{"formula": "CoBO3", "sg": "R-3c", "xc": "HSE06", "calculated least direct gap [eV]": 3.34}
{"formula": "HgAg3F7", "sg": "Cm", "xc": "r2SCAN", "calculated least direct gap [eV]": 0.09, "calculated band gap with spin-orbit coupling [eV]": 0.00}
{"formula": "InZnBiS4", "sg": "Imma", "xc": "HSE06", "calculated least direct gap [eV]": 2.25, "calculated band gap with spin-orbit coupling [eV]": 1.20, "calculated least direct gap with spin-orbit coupling [eV]": 2.23}
{"formula": "ZrSrO3", "sg": "Pnma", "xc": "HSE06", "calculated least direct gap [eV]": 5.34, "calculated band gap with spin-orbit coupling [eV]": 5.31}
{"formula": "SnCdK2Br6", "sg": "R3", "xc": "HSE06", "calculated least direct gap [eV]": 3.06, "calculated band gap with spin-orbit coupling [eV]": 2.48, "calculated least direct gap with spin-orbit coupling [eV]": 3.01}
{"formula": "La3Au3Sb4", "sg": "I-43d", "xc": "HSE06", "calculated least direct gap [eV]": 1.04, "calculated band gap with spin-orbit coupling [eV]": 0.76, "calculated least direct gap with spin-orbit coupling [eV]": 0.91, "experimental value": "smallest direct gap 0.7 eV (polycrystal, optical reflectivity), band gap 0.15 eV (polycrystal, optical reflectivity)"}
{"formula": "Mn3NiCu2O8", "sg": "R-3m", "xc": "r2SCAN", "calculated least direct gap [eV]": 0.51}
{"formula": "SnTiO4", "sg": "Pmn21", "xc": "HSE06", "calculated least direct gap [eV]": 3.49, "calculated band gap with spin-orbit coupling [eV]": 3.50}
{"formula": "AlSc3Mg2S8", "sg": "R-3m", "xc": "HSE06", "calculated least direct gap [eV]": 2.56}
{"formula": "VNaRb2I6", "sg": "C2/m", "xc": "HSE06", "calculated least direct gap [eV]": 1.91, "calculated band gap with spin-orbit coupling [eV]": 1.62}
{"formula": "Tl2K2P2S6", "sg": "C2/m", "xc": "HSE06", "calculated least direct gap [eV]": 3.30, "calculated band gap with spin-orbit coupling [eV]": 3.03, "calculated least direct gap with spin-orbit coupling [eV]": 3.13}
{"formula": "pyrite-type NiSe2", "sg": "Pa-3", "xc": "HSE06", "calculated least direct gap [eV]": 1.60}
{"formula": "RbKZrF6", "sg": "P-31c", "xc": "r2SCAN", "calculated least direct gap [eV]": 7.71}
{"formula": "CaSrAs2O7", "sg": "P-1", "xc": "HSE06", "calculated least direct gap [eV]": 5.75, "calculated band gap with spin-orbit coupling [eV]": 5.70}
{"formula": "NbInOCl4", "sg": "C2", "xc": "HSE06", "calculated least direct gap [eV]": 2.14, "calculated band gap with spin-orbit coupling [eV]": 1.79}
{"formula": "NiPbNa2Cl6", "sg": "R3", "xc": "r2SCAN+U+rVV10", "calculated least direct gap [eV]": 2.91, "calculated band gap with spin-orbit coupling [eV]": 2.81}
{"formula": "CuBiOSe", "sg": "P4/nmm", "xc": "r2SCAN", "calculated least direct gap [eV]": 0.63, "calculated band gap with spin-orbit coupling [eV]": 0.21, "experimental value": "band gap 0.82 eV (powder, infrared diffuse reflectance)"}
{"formula": "clinopyroxene FeCaSi2O6", "xc": "HSE06", "calculated least direct gap [eV]": 3.63, "density [g/cm³]": 3.62, "energy above competing phases [meV/atom]": 7, "experimental value": "density 3.55 g/cm³ (hedenbergite (monoclinic pyroxene))"}
{"formula": "Mn3O2Te", "sg": "Ibam", "xc": "HSE06", "calculated least direct gap [eV]": 0.84}
{"formula": "NiBiTlCl6", "sg": "P312", "xc": "HSE06", "calculated least direct gap [eV]": 3.69, "calculated band gap with spin-orbit coupling [eV]": 3.46}
{"formula": "AgAsOS", "sg": "P21", "xc": "HSE06", "calculated least direct gap [eV]": 2.84, "calculated band gap with spin-orbit coupling [eV]": 2.79}
{"formula": "GdSiBO5", "sg": "P21/c", "xc": "HSE06", "calculated least direct gap [eV]": 7.23, "calculated band gap with spin-orbit coupling [eV]": 6.90}
{"formula": "Ba2V2Te2O11", "sg": "P21/m", "case": "on the r2SCAN structure", "xc": "an optimally tuned hybrid with spin-orbit coupling", "calculated least direct gap [eV]": 5.47}
{"formula": "YSb3O9", "sg": "Cmcm", "xc": "HSE06", "calculated least direct gap [eV]": 3.54, "calculated band gap with spin-orbit coupling [eV]": 3.54, "calculated least direct gap with spin-orbit coupling [eV]": 3.54}